Simulation summary

formula	symmetry	functional	E_g (r2SCAN+SOC) [eV]	measured
Cs₂US₄	#139	r²SCAN with spin–orbit coupling	0.38	-
Cs₄Rb₂Zn₂O₅	#8	r²SCAN with spin–orbit coupling	2.17	-
YScF₆	#225	r²SCAN with spin–orbit coupling	7.56	-
C₁₆H₁₄Cl₂N₂O₂	#2	r²SCAN with spin–orbit coupling	2.01	-
Ag₂SnSe₂S	#36	r²SCAN with spin–orbit coupling	0.25	-
CaCu₂O₄	#88	r²SCAN with spin–orbit coupling	0.97	-
C₁₇H₁₇ClN₂O₃	#2	r²SCAN with spin–orbit coupling	2.65	-
ZrTiS₄	#12	r²SCAN with spin–orbit coupling	0.57	-
In₃O₃(PO₄)	#160	r²SCAN with spin–orbit coupling	2.72	-
LuPS₄	#2	r²SCAN with spin–orbit coupling	2.36	-
Li₂In₂SiS₆	#9	r²SCAN with spin–orbit coupling	2.65	band gap = 3.61 eV (powder)
KNaPdF₆	#149	r²SCAN with spin–orbit coupling	2.81	-
KAsSeO6	P312	r²SCAN with spin–orbit coupling	3.59	-
RaGa(BO₃)F₂	#176	r²SCAN with spin–orbit coupling	5.69	-
Cs₂NpNb₃O₁₂	#166	r²SCAN with spin–orbit coupling	0.79	-
BaTi(AsO4)2	P-3	r²SCAN with spin–orbit coupling	3.29	-